{"formula": "C2F3N", "sg": "#36", "case": "pressure: 3 GPa", "xc": "DFT (PBEsol)", "calculated band gap [eV]": 6.84}
{"formula": "ZrPbO3", "sg": "#55", "case": "+1% biaxial strain parallel to (001)", "xc": "r²SCAN+rVV10", "calculated band gap [eV]": 3.26}
{"formula": "B1 CdSe", "xc": "DFT (r2SCAN)", "calculated band gap [eV]": 0.00, "experiment": "CdSe (phase not stated): band gap = 1.83 eV (single crystal, 80 K, direct)"}
{"formula": "KNO2", "sg": "#8", "xc": "DFT (r2SCAN)", "calculated band gap [eV]": 2.99}
{"formula": "ScNa2O6Cl", "sg": "#148", "xc": "DD-r²SCANH", "calculated band gap [eV]": 4.21}
{"formula": "ilmenite-type MgGeO3", "sg": "#148", "xc": "HSE06+D3", "calculated band gap [eV]": 6.25, "experiment": "MgGeO3 (Pbca): optical gap = 5.68 eV (polycrystal, 295 K, diffuse reflectance)"}
{"formula": "Pb3Be3S2Se4", "sg": "Cm", "case": "+0.75% uniaxial strain along [010]", "xc": "hybrid DFT (HSE06)", "calculated band gap [eV]": 1.63}
{"formula": "FeSbO4", "sg": "#109", "case": "without spin polarization", "xc": "HSEsol", "calculated band gap [eV]": 0.00}
{"formula": "InAu6V", "sg": "#123", "xc": "hybrid DFT (HSE06)", "calculated band gap [eV]": 0.00}
{"formula": "TiCe3Tl3S8", "sg": "#166", "xc": "hybrid DFT (HSE06)", "calculated band gap [eV]": 1.30}
{"formula": "ScCd3Cs2F12", "sg": "#166", "xc": "hybrid DFT (HSE06)", "calculated band gap [eV]": 0.00}
{"formula": "Ta2Tl4Se11", "sg": "#2", "xc": "r²SCAN+rVV10", "calculated band gap [eV]": 1.20}
{"formula": "ZnIr2Ni3", "sg": "#2", "xc": "hybrid DFT (HSE06)", "calculated band gap [eV]": 0.00}
{"formula": "Cd2Zn2TeSe3", "sg": "C2", "xc": "hybrid DFT (HSE06)", "calculated band gap [eV]": 1.73}
{"formula": "IrPdCs2O4", "sg": "#38", "xc": "DFT (r2SCAN)", "calculated band gap [eV]": 1.35}
{"formula": "GaBa2O3F", "sg": "#129", "xc": "DFT (r2SCAN)", "calculated band gap [eV]": 2.76}